Computed values

Within r²SCAN, monoclinic Cu1 F6 Sn1 [C2/c, monoclinic] is found to have a hole effective mass at 2° from [10−1] of 4.7 m_0, a hole effective mass along b of 15 m_0 and a hole effective mass at 25 degrees from the direction perpendicular to the bc plane of 19 m_0. orthorhombic Ca3 O4 Zn1 [Cmmm, orthorhombic] (-0.8% uniaxial strain along [001]) was studied in optB88-vdW, where its energy relative to the unstrained structure equals 0.426 meV/atom and its tension-positive uniaxial stress equals -1.372 GPa. Within PBEsol, Al4P3As [R3m] is found to have a lowest Γ-point phonon frequency excluding acoustic modes (imaginary reported as negative) of 67.00 cm-1, a relative permittivity ε_r (electronic contribution, averaged over directions) of 8.605, a lattice thermal conductivity at 300 K, averaged over x, y and z of 43.37 W/mK, a κ_L perpendicular to c at 300 K of 51.25 W/mK, a mean κ_lat of the monoisotopic crystal at T = 300 K of 43.37 W/mK and a n_∞ (orientational average) of 2.933. A (110)-oriented surface of monoclinic Ba1 Ni1 O8 S2 [C2/m, monoclinic] (O termination above S, O and 2 O, from the bulk band edges) was studied in HSE06, where its surface ionization potential equals 9.89 eV. Within r²SCAN, hexagonal Au4 La1 Pd1 [P-6m2, hexagonal] is found to have a magnitude of the Pd quadrupole coupling constant of 116 MHz and a highest NQR transition frequency for Pd of 34.8 MHz. Within r²SCAN, monoclinic Mg3 Pt1 Sn1 [C2/m, monoclinic] is found to have an electric field gradient V_zz at Sn of -6.68 ×10²¹ V/m² and an electric field gradient asymmetry η at the tin nucleus of 0.90. Within r²SCAN, monoclinic ScOF (scandium oxide fluoride) [P21/c, monoclinic] is found to have a r2SCAN band gap without spin-orbit coupling of 5.20 eV. orthorhombic Cu5 Ni1 [Cmmm, orthorhombic] was studied in vdW-DF2, where its volume per atom equals 12.9 A^3/atom. Within r²SCAN, MnCoAl2 [P4/mmm] is found to have an electric field gradient V_zz at Mn of 3.96 ×10²¹ V/m², an electric field gradient asymmetry η at the manganese nucleus of 0.00, a magnitude of the Mn quadrupole coupling constant of 31.6 MHz, a highest NQR transition frequency for Mn of 9.48 MHz, an electric field gradient V_zz at Co of 1.15 ×10²¹ V/m² and an electric field gradient asymmetry η at the cobalt nucleus of 0.00. Within r²SCAN, Mg2GaPN4 [Pmn21] is found to have a square root of the a-axis mean-square displacement of P at 298 K of 0.054 Å, a root-mean-square displacement of phosphorus atoms along b at 298 K of 0.051 Å, a root-mean-square displacement of phosphorus along the c axis at 298 K of 0.052 Å, a square root of the a-axis mean-square displacement of N at 298 K of 0.066 Å, a root-mean-square displacement of nitrogen atoms along b at 298 K of 0.062 Å and a root-mean-square displacement of nitrogen along the c axis at 298 K of 0.065 Å. Within r²SCAN, rhombohedral Cd1 Pb1 S1 Te1 [R3m, rhombohedral] is found to have an electron band mass of 0.18 m_0. Within r²SCAN+U, cubic Ni2 O4 Sn1 [Fd-3m, cubic] is found to have a shear modulus of 60 GPa and an elastic modulus of 162 GPa. Within r²SCAN with HSE06's shift, a-Si0.83Zr0.17O0.26N1.16 (remark: a learned potential made the glass) is found to have a calculated band gap energy by the Tauc method of 3.59 eV and a refractive index (633 nm) of 2.115. tetragonal Au2 Pd5 Ti1 [I4/mmm, tetragonal] was studied in r²SCAN, where its imaginary dielectric function ε_2 (interband only) at 3 eV equals 16 and its imaginary dielectric function ε_2 (interband only) at 5 eV equals 5.5. Within r²SCAN, monoclinic As3 Ge1 Na5 [P21/c, monoclinic] is found to have a shear modulus of 16.1 GPa, an elastic modulus of 40.9 GPa, a Poisson's ratio σ of 0.27, a crystal density of 3.27 g/cc, a bulk modulus −V(∂P/∂V) of 29.0 GPa and a universal anisotropy index A^U of 0.28. monoclinic Cd1 F6 Na2 Pd1 [P21/c, monoclinic] was studied in r²SCAN, where its splitting of the top two valence bands equals 0.00 eV. rhombohedral Mn1 Ni1 O3 [R3c, rhombohedral] was studied in r²SCAN+U, where its crystal density equals 5.72 g/cc and its signed distance to the hull of all other phases (positive above) equals 72 meV/atom. Within r²SCAN, cubic Mn1 Rh2 Zr1 [Fm-3m, cubic] is found to have a plasma frequency ω_p of 3.60 eV, a root mean square (RMS) electron velocity on the Fermi surface of 5.12 ×10⁵ m/s, an electrical resistivity times electron MFP of 21.4 ×10⁻¹⁶ Ω m² and a current spin polarisation P of 46 %. HfMnC [P-62m] (-0.8% biaxial strain in the (0001) plane) was studied in LDA, where its near-Fermi-level density of states (DOS, window half-width ≈ 0.2 eV) equals 0.558 states/eV per atom. Within r²SCAN, tetragonal Ba1 Ca4 Si3 [P4/mmm, tetragonal] is found to have an avg. Im ε_inter for λ from 800 to 2500 nm of 6.8. Within r²SCAN, hexagonal Au2 Ca1 Ga2 Zr1 [P-6m2, hexagonal] is found to have a R(450 nm) of 50 %, a R(550 nm) of 48 %, a R(633 nm) of 48 % and a R(650 nm) of 48 %. Ca2PdO4 [Cmmm] was studied in RPA@r²SCAN, where its E_f equals -2.11 eV per atom. Sc6Mg5Ag [Cmmm] was studied in r²SCAN, where its elastic modulus c11 equals 121 GPa, its elastic modulus c12 equals 2.5 GPa, its elastic modulus c13 equals 44.5 GPa, its elastic modulus c22 equals 119 GPa, its elastic modulus c23 equals 45.9 GPa and its elastic modulus c33 equals 75.9 GPa. rhombohedral As1 Cd1 In1 S1 [R3m, rhombohedral] (at 300 K) was studied in r²SCAN+rVV10, where its wavenumber below which vibrational modes carry 50% of the heat current equals 35 cm-1 and its wavenumber below which vibrational modes carry 90% of the heat current equals 71 cm-1. orthorhombic Ag3 Ba2 P4 [Ibam, orthorhombic] was studied in r²SCAN, where its average QTAIM atomic volume of Ba equals 26.1 Å3, its average QTAIM atomic volume of Ag equals 19.4 Å3 and its average QTAIM atomic volume of P equals 24.1 Å3. Within PBEsol, orthorhombic Li1 P3 Si2 [Imm2, orthorhombic] (+1.5% shear strain between [001] and [100]) is found to have a lowest Γ-point phonon frequency excluding acoustic modes (imaginary reported as negative) of 77.40 cm-1. Within r²SCAN, CsCl-type HfOs is found to have a R(450 nm) of 57 %, a R(550 nm) of 52 %, a R(633 nm) of 49 % and a R(650 nm) of 48 %. Within r²SCAN + spin-orbit coupling, cubic C1 Co6 Mn2 [Fm-3m, cubic] is found to have a Mn orbital moment for magnetization along the a axis of 0.007 μB and a Co orbital moment for magnetization along the a axis of 0.069 μB. Within r²SCAN+rVV10, monoclinic C7H5CuN4S [P21/c, monoclinic] is found to have an electron effective mass along b of 3.8 m_0, a [10−1]-direction electron mass of 6.2 m_0 and an electron effective mass at 23° from c* of 10 m_0. monoclinic Ag4 Cl7 Cu1 [Cm, monoclinic] was studied in HSE06, where its calculated energy gap for one spin direction equals 3.57 eV. Within r²SCAN, CsZn2(BO3)Cl2 [R32] is found to have a peak electromechanical coupling k² of the shear thickness mode of 1.3 %, a largest thin-film piezoelectric coefficient e_31,f of 0.17 C/m² and a largest piezoelectric energy harvesting (PEH) figure of merit of 0.68 GPa. Within r²SCAN+D3(BJ)-ATM+SOC, β-TaNO (+1.6% biaxial strain in the (010) plane, other dimensions held) is found to have a calculated lowest direct bandgap of 2.575 eV. In the lab, unstrained TaNO (P21/c) shows a smallest direct gap of 2.67 eV (powder, optical).